Calculated properties

Compound	Symmetry	System	measured	Theory	BTE-predicted c-direction phonon thermal conductivity κ_ph at 300 K in HSE06 [W m-1 K-1]
Al3CuAs2Se2	P-4m2	temperature: 300	-	HSE	5.25
V4KO10F	Cmc21	temperature: 300	-	HSE	1.61
Ga4CdAs4S	R3m	temperature: 300	-	HSE	10.24
NbTa2YO6	Cmcm	temperature: 300	-	HSE	9.54
CdSiP2	I-42d	temperature: 300	thermal conductivity = 13.6 W/(m K) (295 K)	HSE	12.78